At the r²SCAN level, CuInSSe [I2$_1$2$_1$2$_1$] shows a lattice constant a of 5.656 Å, a lattice constant b of 5.665 Å and a lattice constant c of 11.40 Å. At the r²SCAN level, Zr$_4$CoNi [I422] shows a lattice constant a of 6.384 Å, a lattice constant c of 5.366 Å, a density of 7.326 g/cm³ and a mean distance to the nearest neighbour of 2.714 Å. At the r²SCAN level, NaYAs$_2$O$_7$ [C2] (+1% uniaxial strain parallel to [100]) shows a lattice constant a of 7.194 Å, a lattice constant b of 9.147 Å, a lattice constant c of 4.948 Å, a density of 3.898 g/cm³, a mean distance to the nearest neighbour of 1.786 Å and a longest distance from As to its first shell of neighbours of 1.762 Å. At the r²SCAN level, Fe$_6$Co$_4$PtNi [P4mm] shows a lattice constant a of 2.802 Å and a lattice constant c of 18.15 Å. According to r²SCAN, SrMgAg5 [I-4m2] has a lattice constant a of 7.264 Å, a lattice constant c of 5.486 Å, a density of 7.472 g/cm³ and a mean distance to the nearest neighbour of 2.842 Å. At the r²SCAN level, the $\mathrm{In_{Zn}}$ defect (8-fold site) in Au$_5$AgZn$_4$ [P4/mmm] (1/16 substitution) shows a lattice constant a of 3.071 Å, a lattice constant c of 17.16 Å, a mean distance from the doped site to its 8 nearest neighbours of 2.844 Å and a change in volume per atom of 1.344 %. In experiments on Tl2Cu2SnS4 (Ibam), a = 5.379, b = 11.268, c = 13.413 Å (175 K, diffraction, on the paper's own axes). At the AM05 level, Tl$_2$Cu$_2$SnS$_4$ [Ibam] shows a lattice constant a of 5.201 Å, a lattice constant b of 11.474 Å and a lattice constant c of 13.524 Å. In the lab, TiCr2 (P63/mmc) shows a = 4.9 Å (hP12). At the MS2 level, C14 Laves phase TiCr$_2$ shows a lattice constant a of 4.849 Å and a lattice constant c of 7.760 Å. In experiments on FeCo2Ga (L2_1, Fm-3m) at ambient pressure, a = 5.737 Å. At the PBEsol level, FeCo2Ga [Fm-3m] (at 3 GPa) shows a lattice constant a of 5.635 Å, a density of 9.037 g/cm³, a mean distance to the nearest neighbour of 2.440 Å, a shortest distance from Fe to its first shell of neighbours of 2.440 Å, a longest distance from Fe to its first shell of neighbours of 2.440 Å and a change in volume of -1.321 %. In the lab, Fe2AlB2 (Cmmm) shows a = 2.926, b = 11.032, c = 2.868 Å (powder XRD, on the paper's own axes). At the r²SCAN level, Fe$_2$AlB$_2$ MAB phase (+3.6% uniaxial strain parallel to [100]) shows a lattice constant a of 2.996 Å, a lattice constant b of 10.85 Å, a lattice constant c of 2.839 Å, a density of 5.767 g/cm³, a mean distance to the nearest neighbour of 2.009 Å and a shortest distance from B to its first shell of neighbours of 1.770 Å. At the r²SCAN level, ZrIrCuIn [F-43m] shows a lattice constant a of 6.471 Å, a density of 11.32 g/cm³ and a mean distance to the nearest neighbour of 2.802 Å. At the r²SCAN level, Y substituting for La (site 2 of 2) in La6P5S [C2/m] (1 in 18) shows a lattice constant a of 7.374 Å, a lattice constant b of 12.77 Å, a lattice constant c of 7.374 Å, a mean distance from the doped site to its 6 nearest neighbours of 2.937 Å and a change in volume per atom of -0.983 %. According to r²SCAN, the $\mathrm{Zr_{Ca}}$ defect (site 2 of 3) in ordered Sr$_{0.5}$Ca$_{2.5}$Mg$_2$ [P4/mmm] (1/20 substitution) has a lattice constant a of 3.960 Å, a lattice constant c of 21.79 Å, a mean distance from the doped site to its 4 nearest neighbours of 3.107 Å and a change in volume per atom of -2.183 %. At the r²SCAN level, the $\mathrm{Sb_{Te}}$ defect in Ca$_2$TeF$_2$ [I4/mmm] (1/5 substitution) shows a lattice constant a of 3.935 Å, a lattice constant c of 12.64 Å, a mean distance from the doped site to its 20 nearest neighbours of 3.625 Å and a change in volume per atom of 0.368 %. Experimentally, KSnAs (P63mc) has a = 4.1, c = 12.824 Å (298 K, powder XRD). At the r²SCAN level, KSnAs [P63mc] shows a lattice constant a of 4.139 Å, a lattice constant c of 12.81 Å, a density of 4.067 g/cm³, a mean distance to the nearest neighbour of 2.921 Å, a shortest distance from Sn to its first shell of neighbours of 2.729 Å and a longest distance from Sn to its first shell of neighbours of 2.729 Å. According to r²SCAN, Rh$_8$Ni [I4/mmm] (at 4 GPa) has a lattice constant a of 7.973 Å, a lattice constant c of 3.758 Å, a density of 12.26 g/cm³, a mean distance to the nearest neighbour of 2.647 Å and a mean distance from the Ni site to its 12 nearest neighbours of 2.650 Å.